- Cs2PdI2Cl4 (No. 139): r²SCAN enthalpy of formation -1.31 eV/atom
- cotunnite-type calcium dihydride: GGA-PBE enthalpy of formation -0.56 eV/atom; vs lab value: formation enthalpy = -186.2 kJ/mol, or -0.6433 eV/atom (298 K)
- BaSi5 (No. 191): GGA-PBEsol enthalpy of formation -0.13 eV/atom
- In2BAs3 (No. 156): GGA-PBE (remark: doubtful: it includes the strain energy of another functional's geometry) enthalpy of formation 0.15 eV/atom
- LiSiBO4 (No. 20): r²SCAN enthalpy of formation -2.77 eV/atom
- Cs2RbAg3P2 (No. 166): r²SCAN enthalpy of formation -0.38 eV/atom
- Li4Cd3ZnP4 (No. 31): r²SCAN enthalpy of formation -0.52 eV/atom
- LaPb3 (No. 221): WC enthalpy of formation -0.48 eV/atom; vs lab value: formation enthalpy = -229 kJ/mol (at 300 K, by direct isoperibol calorimetry)
- BaPdPo (No. 194): r²SCAN enthalpy of formation -1.17 eV/atom
- LiTe2 (No. 164): r2SCAN+rVV10 enthalpy of formation -0.27 eV/atom
- LuVO3 perovskite: r2SCAN+rVV10 enthalpy of formation -3.34 eV/atom
- InSiH2Cl (No. 11): r2SCAN+rVV10 enthalpy of formation -0.35 eV/atom
- Hf3Sn (No. 223): r²SCAN enthalpy of formation -0.24 eV/atom
- SiNBr (No. 29): r²SCAN enthalpy of formation -1.12 eV/atom
- Ir3RhAl4 (Im-3m): GGA-PBEsol enthalpy of formation -0.97 eV/atom
- CdSi2S5 (No. 5): HSEsol enthalpy of formation -0.66 eV/atom
- potassium trifluorochromate(II) (No. 140): GGA-PBE enthalpy of formation -2.48 eV/atom
- beta-PbO2 (P42/mnm): GGA-PBE (remark: doubtful: it includes the strain energy of another functional's geometry) enthalpy of formation -0.83 eV/atom; vs lab value: formation enthalpy = -277.4 kJ/mol, or -0.9584 eV/atom (plattnerite, 298.15 K)
- TiRuGe (P-62m): r²SCAN enthalpy of formation -0.67 eV/atom
- La2Se2S (P-3m1): vdW-DF-cx (remark: doubtful: it relaxed to a cell whose proportions differ from the given one's by over 8%) enthalpy of formation -2.07 eV/atom
- B2 GaRu (Pm-3m): PBE+SOC enthalpy of formation -0.26 eV/atom; vs lab value: formation enthalpy = -70.8 kJ/mol (by direct synthesis calorimetry)
- PbGeBr6 (No. 148): rev-vdW-DF2 enthalpy of formation -0.56 eV/atom
- Sr2Ca3In2N3 (No. 65): r2SCAN+rVV10 enthalpy of formation -0.73 eV/atom
- tantalum monosulfide (No. 166): GGA-PBE enthalpy of formation -0.82 eV/atom
- BaCaZn2 (Pmmn): r²SCAN enthalpy of formation -0.19 eV/atom
- Sr2Y5As5 (No. 139): r2SCAN+rVV10 enthalpy of formation -1.50 eV/atom
- CdTaF7 (Cmcm): r²SCAN enthalpy of formation -3.16 eV/atom
- NaBe2F5 (No. 8): r2SCAN+rVV10 enthalpy of formation -3.35 eV/atom
- Zr3Pd (No. 123): GGA-PBE enthalpy of formation -0.36 eV/atom
- Ca3La2YO3(BO3)3 (No. 1): r²SCAN enthalpy of formation -3.31 eV/atom
- antimony(III) iodide (No. 12): r2SCAN+rVV10 enthalpy of formation -0.35 eV/atom; vs lab value: SbI3 (R-3): formation enthalpy = -100 kJ/mol (298 K)
- ScPtCu (No. 51): r²SCAN enthalpy of formation -0.83 eV/atom